melilite-type Pr2Be2SiO7 by r2SCAN => distance to the next valence band 0.00 eV
BaYZn2Ge2 (P-3m1) by r2SCAN => formation energy -0.66 eV per atom
TlAsO3 (R-3) by r2SCAN+rVV10 shifted to the HSE06 gap => refractive index at 589 nm (across c) 2.16, refractive index at 589 nm (along c) 2.18
ScIn3S6 (R3) by r2SCAN shifted to the HSE06 gap => refractive index at long wavelengths 2.72, electronic permittivity 7.39, refractive index at 589 nm 3.01, birefringence at long wavelengths 0.028, birefringence at 589 nm 0.029, onset of direct absorption at 1 per μm 2.47 eV
Au2InGaO4 (P-6m2) by PBEsol => lowest optical phonon at the zone centre (negative if imaginary) 20.78 cm⁻¹
Ge3As2Se6 (R-3m), As vacancy, in the growth that favours it most by r2SCAN+rVV10 with HSE06 band edges (remark: Its formation energy is below zero at every Fermi level, so either the crystal takes up this defect in bulk, or a competing phase that would limit it isn't listed) => formation energy with Fermi level in mid gap -1.90 eV
BaNiN (P4/mmm) by r2SCAN => calculated band gap 0.00 eV
MnPt5Cu4 (Pmma) by r2SCAN => volume 13.7 Å³ per atom
BiTeI (bismuth telluroiodide) (P3m1) by r2SCAN+rVV10 => energy above hull 0.0 meV/atom, cohesive energy 2.58 eV/atom, density 6.68 g/cm³, formation energy with spin-orbit coupling -0.335 eV/atom [measured: density = 6.91 g/cm³ (experimental density), formation enthalpy = -82.58 kJ/mol (298 K, EMF data of Aliev and Babanly 2008)]
CsNa2CeI6 (R3) by r2SCAN+U => magnetisation 0.026 T
CoFeGe2O6 (C2/c) by HSE06 => calculated band gap 1.61 eV
Zn2MoO5 (C2) by r2SCAN => shear modulus 43 GPa, Young's modulus 117 GPa
LiEuSb (Pnma) by r2SCAN+rVV10 => elastic constant (C44) 40.3 GPa, elastic constant (C55) 33.4 GPa, elastic constant (C66) 38.9 GPa
Sc3PbO (Pm-3m) by r2SCAN => density of states within about 0.2 eV of the Fermi level 0.999 states/eV per atom
NbCl4 (niobium tetrachloride) (C2/m), at 300 kelvin by r2SCAN+rVV10 => median free path (heat carriers) 12 nm, median speed (heat carriers) 2.3 km/s, median lifetime (heat carriers) 4.8 ps
MnIn2Zr2Se6 (C2/m) by r2SCAN+rVV10 => elastic constant (C44) 20.5 GPa, elastic constant (C55) 24.4 GPa, elastic constant (C66) 26.8 GPa, elastic constant (C15) -9.0 GPa, elastic constant (C25) 5.7 GPa, elastic constant (C35) 0.7 GPa
ordered Cd0.2Zn0.8O (I-4m2) by r2SCAN => distance to the next valence band 0.00 eV
Sc2PO (R-3m) by MACE-MPA-0 (machine-learned potential) => volume 14.8 Å³ per atom
FeAsO4 (ferric arsenate) (P-1), at 300 kelvin by r2SCAN+U => lattice thermal conductivity 9.0 W/(m K), isotopically pure lattice thermal conductivity 9.0 W/(m K), lattice thermal conductivity in 100 nm grains 5.7 W/(m K), lattice thermal diffusivity 4.1 mm²/s, isochoric heat capacity 2.17 MJ/(m³ K), heat capacity weighted anharmonic linewidth percent of frequency 1.7
AuSb2As2 (C2/m) by r2SCAN+rVV10 => interband ε2 (3 eV) 14, interband ε2 (5 eV) 3.3
amorphous La0.48Al0.23Si0.19Hf0.1O1.645 by r2SCAN with HSE06's shift (remark: a learned potential made the glass) => calculated Tauc gap 5.842 eV, refractive index at 633 nm 1.890
BaRuPtO6 (P312) by r2SCAN => net magnetic moment 0.22 μB per atom
KReBr6 (C2/c) by r2SCAN+rVV10 => electrons per atom (filled shells, K 3p) 6.0, band centre from the Fermi level (filled shells, K 3p) -12.52 eV, electrons per atom (filled shells, Re 5d) 5.1, band centre from the Fermi level (filled shells, Re 5d) -3.35 eV, electrons per atom (filled shells, Br 4p) 5.3, band centre from the Fermi level (filled shells, Br 4p) -2.26 eV
Na4Y3BiTe8 (R-3m) by r2SCAN+rVV10 => electrons per atom (filled shells, Y 4d) 1.8, electrons per atom (filled shells, Bi 6s) 2.0, band centre from the valence band top (filled shells, Bi 6s) -10.37 eV, electrons per atom (filled shells, Bi 6p) 2.4, electrons per atom (filled shells, Te 5s) 1.8, band centre from the valence band top (filled shells, Te 5s) -10.13 eV
MoAs2 (molybdenum diarsenide) (Fd-3m) by HSE06 => density of states within about 0.2 eV of the Fermi level 0.579 states/eV per atom
Cs2Bi8Se13 (P21/m) by r2SCAN+rVV10 => volume 31.1 Å³ per atom [measured: volume = 30.72 Å³/atom (diffraction)]
Ce4Si3S12 (R3c) by r2SCAN => energy above hull 13 meV/atom, cohesive energy 5.11 eV/atom, density 3.97 g/cm³ [measured: density = 4.028 g/cm³ (trigonal, X-ray density)]
Y3Al4Ge2 (C2/m) by r2SCAN => nearest neighbours (Al–Ge) 2.46 Å, nearest neighbours (Y–Al) 3.13 Å
R-3m KSmS2(10-14) on P63/mmc MoSe2(0001) by r2SCAN+rVV10 => work of separation 0.344 J/m², shortest distance across 3.45 Å, interface dipole -0.162 eV
RbTmS2 (R-3m) by r2SCAN and r2SCAN+rVV10 => static dielectric constant 10.7
FePd (iron palladium) (Pm-3m) by PBEsol (remark: not the ground state) => lattice constant a 3.007 Å, density 9.911 g/cm³, mean distance to the nearest neighbour 2.604 Å
Mg3Si2 (201) surface (P4/mbm) by r2SCAN => surface energy 0.81 J/m²